Computed values

Formula & Symmetry & Case & Method & Remark & Result & experiment \\
\hline
hexagonal Lu$_3$Ni$_8$Al & P6$_3$/mmc & - & r²SCAN & - & calculated density 10.17 g cm⁻³; energy above the convex hull of competing phases 13 meV/atom; E$_{coh}$ 4.95 eV per atom; total DOS at the Fermi energy 0.72 per eV per atom & - \\
tetragonal Li$_2$MgSnS$_4$ & I-4 & - & r2SCAN shifted to the HSE06 gap & - & n$_∞$ 2.08; electronic dielectric constant 4.34; RI at 589 nm 2.17; optical birefringence (λ → ∞) 0.012; optical birefringence at 589 nm 0.017; ν$_d$ 17 & - \\
CsLaTe2 & R3m & (11-20) surface, 4.7 Å film & SevenNet-0 (machine-learned potential) & - & E$_{surf}$ 0.29 J/m^2 & - \\
CaSc2O4 & Fd-3m & - & r²SCAN & - & upper limit of the phonon spectrum 672 cm⁻¹; ω$_{LO}$,max at Γ 672 cm⁻¹; average phonon frequency ⟨ω⟩ 352 cm⁻¹; Debye temperature θ$_D$ from the average phonon frequency 675 K; largest phonon band gap 28 cm⁻¹; ZPE 65.4 meV/atom & - \\
Zn6CTeCl6 & P4/mmm & - & GGA-PBEsol & - & power reflection coefficient at 589 nm 21.28 %; RI at 589 nm 2.547; optical extinction coefficient at a wavelength of 589 nm 0.602; RI at 193 nm 1.796; optical extinction coefficient at a wavelength of 193 nm 1.581 & - \\
rhombohedral CaTiTa(PO$_4$)$_3$ & R3c & - & r2SCAN+U shifted to the HSE06 gap & - & calculated optical absorption onset relative to E$_g$ 0.02 eV; absorption threshold for vertical transitions at α = 10 μm⁻¹ 3.79 eV; α$_{dir}$(589 nm) 2.0 per μm; theoretical maximum power conversion efficiency of a 0.5 μm thick solar cell from direct absorption 13.4 % & - \\
hexagonal YPd$_6$Ga$_4$ & P-6m2 & - & r²SCAN & - & small-sphere absorption in water over the 400–700 nm range 18 μm²/μm³; small-sphere absorption in water over the 700–1350 nm range 5.6 μm²/μm³ & - \\
triclinic C$_{11}$H$_8$O$_4$ & P-1 & - & r2SCAN+rVV10 & - & effective mass of electrons at an angle of 10° to the normal of the (100) plane 1.7 m0; m$_e$* (14° from c*) 7.3 m0; conduction-band effective mass at 9° to the b direction 45 m0 & - \\
MgSO4 & Pnma & - & r²SCAN & - & F$_{vib}$ including zero-point energy at 50 K 97 meV/atom; F$_{vib}$ including zero-point energy at 100 K 96 meV/atom; F$_{vib}$ including zero-point energy at 200 K 89 meV/atom; F$_{vib}$ including zero-point energy at 298 K 76 meV/atom; F$_{vib}$ including zero-point energy at 600 K 7 meV/atom; F$_{vib}$ including zero-point energy at 1000 K -135 meV/atom & - \\
trigonal LaRuBiO$_6$ & P312 & - & OFR2 & - & m$_h$* (harmonic average over directions) 1.836 m0; max. atomic spin moment m$_s$ 1.526 μ_B & - \\
CdSiSb2 & I-42d & - & r2SCAN + SOC & The undoped crystal's own electrons and holes change the coefficient by 10 μV/K or more up to 10¹⁹ per cm³ at 900 K, and the second set's often at heavier doping and lower temperature too. Those values hang on the gap, and on giving electrons and holes the same relaxation time. r2SCAN usually makes a gap too narrow. HSE06 gives these bands a gap of 0.84 eV & undoped electrical conductivity over relaxation time along the a axis at 300 K 2.3e-05 ×10¹⁸ per Ω m s; undoped electrical conductivity over relaxation time along the a axis at 600 K 0.011 ×10¹⁸ per Ω m s; undoped electrical conductivity over relaxation time along the a axis at 900 K 0.15 ×10¹⁸ per Ω m s; conductivity-to-relaxation-time ratio (undoped, c direction, 300 K) 3.4e-05 ×10¹⁸ per Ω m s; conductivity-to-relaxation-time ratio (undoped, c direction, 600 K) 0.014 ×10¹⁸ per Ω m s; conductivity-to-relaxation-time ratio (undoped, c direction, 900 K) 0.17 ×10¹⁸ per Ω m s & - \\
Na_i at the SiO$_2$/Si(111) interface (abrupt interface model) & - & 1.95×10¹⁴ cm⁻² & HSE & a lone dopant may differ; an idealized interface; this method failed its lab check & impurity energy at the interface relative to the Si interior -2.38 eV & - \\
Si2ON2 & Cmc21 & - & GGA-PBEsol & without LO-TO splitting & highest optical phonon frequency at Γ 1051 cm⁻¹ & - \\
orthorhombic PbSc$_2$Se$_4$ & Pnma & - & r2SCAN+rVV10 & - & formation enthalpy -1.60 eV per atom & - \\
monoclinic Na$_4$Cd$_3$(CO$_3$)$_4$(OH)$_2$ & P2$_1$/c & - & HSE & - & calculated minimum direct band gap 4.93 eV; calculated band gap with SOC 4.81 eV & - \\
orthorhombic AuP & Imma & - & r²SCAN & - & shear modulus μ 23.4 GPa; Young's modulus 60.5 GPa; Poisson ratio 0.29; calculated density 8.30 g cm⁻³; bulk modulus B 10.7 GPa; A^U 25 & - \\
Mg4CdSe5 & P3m1 & electrons & r2SCAN + SOC & - & thermoelectric power at 600 K and a carrier density of 1e+18 cm⁻³ -384 uV/K; thermoelectric power at 600 K and a carrier density of 1e+19 cm⁻³ -188 uV/K; thermoelectric power at 600 K and a carrier density of 1e+20 cm⁻³ -37 uV/K & - \\
LiCaZnSiC6 & P-3m1 & - & r²SCAN & - & calculated density 2.84 g cm⁻³; energy above the convex hull of competing phases -11 meV/atom; E$_{coh}$ 5.74 eV per atom; total DOS at the Fermi energy 0.14 per eV per atom & - \\
orthorhombic MoAu$_5$ & Cmmm & - & BLYP & not the ground state & net magnetic moment μ 0.35 Bohr magnetons per atom & - \\
monoclinic C$_{32}$H$_{16}$O$_6$ & P2$_1$/c & at a pressure of 2 GPa & HSE06+D3(BJ) & - & cell volume per atom 9.0 Å³ per atom & C32H16O6 (P21/c) at ambient pressure: volume 10.56 Å³/atom (diffraction) \\
ZrSiO4 & I41/amd & interstitial O, in the growth that favours it most & r2SCAN with HSE06 band edges & further charges may be stable & defect formation energy at mid-gap 3.39 eV & - \\
cubic MgPdCuIn & F-43m & - & r²SCAN & - & C11 128 GPa; C12 98.7 GPa; C44 67.8 GPa & - \\
tetragonal MoRh$_3$Al$_2$ & P4/mmm & - & PBEsol+SOC & - & DOS near E$_F$ (about ±0.2 eV) 0.391 states/eV per atom & - \\
antigorite m = 17 (Mg$_{48}$Si$_{34}$O$_{85}$(OH)$_{62}$) & - & - & revPBE & - & bulk modulus B 49 GPa & - \\
orthorhombic Zr$_3$BeN & Cmcm & - & r²SCAN & - & shear modulus μ 88 GPa; Young's modulus 217 GPa & - \\
cubic lanthanum(100) on top of lanthanum oxybromide (001) & - & - & r2SCAN+rVV10 & this method failed a lab check: work of separation & work of separation 0.51 J/m^2 & - \\
hexagonal TiMnB & P-62m & - & r²SCAN & - & ε′(633 nm) 1.5; absorptive part ε$_2$ of the complex permittivity for 633 nm light 24 & - \\
orthorhombic lanthanum monoxide & Fddd & - & HSE & - & calculated E$_{gap}$ 0.00 eV & LaO (NaCl type, Fm-3m): band gap 0 eV (metallic, no gap) \\
rhombohedral ordered Mg$_{1.5}$Zn$_{3.5}$Au & R-3m & - & r²SCAN & - & small-sphere absorption in water over the 400–700 nm range 9.1 μm²/μm³; small-sphere absorption in water over the 700–1350 nm range 2.2 μm²/μm³ & - \\
WMoS3Te & P3m1 & - & r2SCAN+D3(BJ) & without LO-TO splitting & highest optical phonon frequency at Γ 458 cm⁻¹ & - \\
Sr7Os4O19 & C2/m & - & r²SCAN & - & O rms displacement from equilibrium along a, ⟨u_a²⟩^(1/2), at 298 K 0.097 Å; rms displacement of O along the b axis at 298 K 0.109 Å; r.m.s. amplitude of thermal vibration of O along the c-axis at T = 298 K 0.099 Å & - \\
orthorhombic TiRhPtAu & Pmmm & at the lattice parameters of ZrRhPtAu & r²SCAN & - & lowest Γ-point phonon frequency excluding acoustic modes (imaginary reported as negative) -76.94 cm⁻¹ & - \\